Simulation summary

Li$_2$InGaTe$_4$ [I$\bar{4}$] / PET-OMAD-S (machine-learned potential) / linear CTE α$_{avg}$ (300 K) 12.39 ppm/°C / thermodynamic Grüneisen parameter γ$_{th}$ at 300 K 0.785 / C$_p$(300 K) 188.32 J/(mol K) / third-law entropy at 298.15 K 318.16 J/(mol K)
LiMnGeF$_7$ [Pnn2] / a learned potential, harmonic, at constant volume, on a structure that the potential relaxed and DFT didn't / MLIP harmonic C$_V$(298 K) 200 J/(mol K)
Nb$_3$B$_3$C [Cmcm] / PBEsol, quasi-harmonic to first order, at constant pressure, with the electrons' part, if any / C$_p$ at 300 K (PBEsol) 122.5 J/(mol K)
Pt$_2$Cu$_2$Zn [I4/mmm] / a learned potential, harmonic, at constant volume, on a structure that the potential relaxed and DFT didn't / MLIP harmonic C$_V$(298 K) 118.5 J/(mol K)
scheelite-type barium molybdate (BaMoO4) [I4$_1$/a], under 12 GPa pressure / PET-OMAD-S (machine-learned potential) / lowest optical phonon frequency at Γ (imaginary shown as negative) 57.73 cm^-1 / linear CTE α$_{avg}$ (300 K) 6.288 ppm/°C / thermodynamic Grüneisen parameter γ$_{th}$ at 300 K 0.919 / C$_p$(300 K) 114.12 J/(mol K) / third-law entropy at 298.15 K 135.84 J/(mol K) [experimental value: BaMoO4 (I41/a) at ambient pressure: linear thermal expansion coefficient = 8.53 10⁻⁶/K (powder, 298 to 1273 K, high-temperature X-ray diffraction), heat capacity = 114.7 J/(mol K) (298 K), standard entropy = 33 cal/(mol K) (298 K)]
RbSrAs [F-43m], element: Sr / a learned potential, harmonic, on a structure that the potential relaxed and DFT didn't / ω$_{upper}$/ω$_{lower}$ of the lowest phonon gap (MLIP, 1 if none) 1 / ZPE (MLIP) 18.2 meV/atom / vibrational entropy at 298 K by a learned potential 137.4 J/(mol K) / Sr phonon band center (MLIP) 88 cm^-1 / √⟨u²⟩ per Cartesian direction for Sr at T = 298 K (machine-learned force field) 0.133 Å
GdCo$_2$B$_6$ [Immm] / PBEsol, quasi-harmonic to first order, at constant pressure, with the electrons' part, if any / C$_p$ at 300 K (PBEsol) 153.0 J/(mol K)
akimotoite (MgSiO3) [R-3], at 3 GPa / PBEsol / lowest optical phonon frequency at Γ (imaginary shown as negative) 290.6 cm^-1 / linear CTE α$_{avg}$ (300 K) 5.989 ppm/°C / linear thermal expansion coefficient perpendicular to the c axis at 300 K 5.192 ppm/°C / linear expansion coefficient α$_{∥c}$ at 300 K 7.582 ppm/°C / thermodynamic Grüneisen parameter γ$_{th}$ at 300 K 1.275 / C$_p$(300 K) 79.35 J/(mol K) [experimental value: MgSiO3 (R-3) at ambient pressure: linear thermal expansion coefficient = 8.13 10⁻⁶/K (298 to 876 K, X-ray cell volumes); MgSiO3 (enstatite, Pbca) at ambient pressure: Grüneisen parameter = 1.23 (300 K); MgSiO3 (ilmenite, R-3) at ambient pressure: linear thermal expansion coefficient = 10 10⁻⁶/K (along c, 298 to 876 K), heat capacity = 78 J/(mol K) (300 K)]